Calculated properties

* BeCdSiO4 (I-4), on the lattice of BeCdGeO4: PBEsol G_H 53.72 GPa, aggregate Young's modulus Y (VRH) 134.8 GPa, elastic modulus C11 182.8 GPa, elastic modulus C12 65.05 GPa, elastic modulus C13 65.98 GPa
* BaMoCoP2 (I-4m2): r2SCAN largest magnetic moment from the spin density integrated over an atomic sphere 1.21 μB
* ordered NbGa0.5Al1.5 (R-3m): PET-MAD-S 1.6 (machine-learned potential) (remark: without LO-TO splitting) top zone-centre optical mode 555 cm^-1
* Be5NbO6 (C2/m): r2SCAN+D3(BJ)-ATM mean atomic volume 7.8 Å³/atom
* MgSnN2 (I41/amd): DD-r2SCANH calculated bandgap energy 3.16 eV [lab value: MgSnN2 (alloy, Fm-3m): band gap = 2.3 eV]
* ZrCoNi2 (P4/mmm): r2SCAN 450 nm reflectance 60 %, 550 nm reflectance 67 %, 633 nm reflectance 64 %, 650 nm reflectance 63 %
* In3AsSb2 (P-3m1), -0.8% uniaxial strain along [0001]: HSE06 D(E) averaged from about 0.4 eV below to about 0.4 eV above E_F 0.427 states/eV per atom
* NaCl-type sodium iodide (100)/tetragonal HgCdTe2(001) [zincblende (100)] interface: r2SCAN+rVV10 separation work 0.339 J m⁻², d_min (film–substrate) 3.24 Å, interface dipole potential step ΔV -0.302 eV
* ScZnGa4 (Immm): r2SCAN CIELAB lightness L* 86, a* (CIELAB colour) -1, b* -2, CIE 1976 a,b chroma 3
* Y2V4Ga3C3 (C2/c): r2SCAN plasma frequency 1.90 eV, v_F,rms 1.78 ×10⁵ m/s, resistivity–mean free path product (ρλ) 26.7 ×10⁻¹⁶ Ω m², plasma frequency along the direction where it is lowest 1.65 eV, maximum plasma frequency 2.23 eV, resistivity–mean free path product along the best axis 20.5 ×10⁻¹⁶ Ω m²
* BaAuIn (P-6m2): r2SCAN Ba 5p orbital occupancy per atom 6.0, occupied Ba 5p band centre relative to E_F -13.84 eV, Au 5d orbital occupancy per atom 9.7, occupied Au 5d band centre relative to E_F -4.46 eV, In 5s orbital occupancy per atom 1.6, occupied In 5s band centre relative to E_F -5.31 eV
* Sr5Al5Ge (P-6m2): r2SCAN plasma frequency 2.50 eV, v_F,rms 4.34 ×10⁵ m/s, resistivity–mean free path product (ρλ) 36.1 ×10⁻¹⁶ Ω m², plasma frequency along the direction where it is lowest 2.41 eV, maximum plasma frequency 2.54 eV, resistivity–mean free path product along the best axis 34.1 ×10⁻¹⁶ Ω m²
* B-type Y2O3, (100) slab, top layer YO, then O, from the bulk band edges: HSE06 surface ionization potential (IP) 5.32 eV
* La5RuIn (P4/mmm): r2SCAN 450 nm reflectance 55 %, 550 nm reflectance 56 %, 633 nm reflectance 59 %, 650 nm reflectance 59 %
* amorphous O60Sr20Ti20, N in an interstitial position, mean over sites: HSE06 (remark: this method failed its lab check; a learned potential made the glass) charge-state transition level (-2/-3) referenced to the VBM 2.88 eV, charge-state transition level (-2/-3) under the CBM 1.93 eV, charge-state transition level (+1/-1) referenced to the VBM 2.60 eV, charge-state transition level (+1/-1) under the CBM 2.20 eV, charge-state transition level (-1/-3) referenced to the VBM 3.31 eV, charge-state transition level (-1/-3) under the CBM 1.49 eV
* a-ZrO2 with a Nb3Sb metal gate: r2SCAN (remark: a learned potential made the glass; this method failed a lab check: effective work function on HfO₂) effective workfunction Φ_eff 4.03 eV
* ZnO, complex of Cl incorporated on the O sublattice and Ga incorporated on the Zn sublattice: HSE06 pair binding energy for Fermi level at the valence band maximum (positive means attraction) -0.89 eV, pair binding energy for Fermi level in the middle of the gap (positive means attraction) -0.89 eV, pair binding energy for Fermi level at the conduction band minimum (positive means attraction) -0.89 eV, pair binding energy for neutral pair from neutral constituents (positive means attraction) -0.89 eV
* V2Ir3Pt (Cmmm): r2SCAN + SOC orbital magnetic moment of vanadium with spins along c 0.021 μB, V orbital moment for magnetization along the b axis 0.002 μB
* Al2Se3 (P3m1), neutral H in an interstitial position, 45-atom cell, Se-rich: r2SCAN+D3(BJ)-ATM formation energy 1.51 eV
* ScH2Br (R-3m): r2SCAN+rVV10 mean atoms-in-molecules (AIM) basin volume for Sc 9.7 Å^3, mean atoms-in-molecules (AIM) basin volume for H 6.8 Å^3, mean atoms-in-molecules (AIM) basin volume for Br 29.2 Å^3
* Ti3NbAl2Ru6 (C2/m): PBEsol longitudinal wave velocity of the polycrystalline aggregate 6.639 km/s, v_t (polycrystal) 3.617 km/s, Debye temperature from elastic constants 497.9 K
* Sr2Rh2Cu15 (R-3m), (11-20) slab: r2SCAN surface formation energy 1.35 J m⁻²
* Rb3LiCu2Br8 (C2/m): r2SCAN+U+rVV10 magnetization M 0.00 μB per atom
* antifluorite K2PtCl6, Pt monovacancy, in equilibrium with the phases into which the crystal would decompose: r2SCAN+rVV10 with HSE06 band edges E_f(q = +2, E_F = E_VBM) 2.74 eV, E_f(q = +1, E_F = E_VBM) 3.87 eV, E_f(q = 0, E_F = E_VBM) 5.22 eV, E_f(q = -1, E_F = E_VBM) 7.30 eV, E_f(q = -2, E_F = E_VBM) 9.92 eV, E_f(q = -3, E_F = E_VBM) 13.60 eV
* Y3AlS6 (Cmc21): r2SCAN electron effective mass m* 0.80 mₑ
* Cs2TlRuI6 (R-3): r2SCAN+rVV10 magnetization M 0.00 μB per atom
* MnNbS4 (P2/m): r2SCAN+rVV10 K_0 35 GPa
* VPd9Zn2 (P4/mmm): r2SCAN largest magnetic moment from the spin density integrated over an atomic sphere 1.45 μB
* Li2Mg2MnFe(PO4)4 (P1): r2SCAN+U mean atomic volume 10.8 Å³/atom
* Ba2U3S9 (C2/c): r2SCAN+rVV10 ΔE_hull 50 meV per atom, cohesive energy E_c 5.47 eV per atom, D_calc 5.39 g/cm³, ΔE_f with SOC -1.904 eV per atom
* DyCuPb (P63/mmc): r2SCAN average QTAIM charge of Dy 1.55 e, average QTAIM charge of Cu -0.42 e, average QTAIM charge of Pb -1.12 e
* MgAl2SiN4 (Pmn21): HSE06 calculated bandgap energy 5.54 eV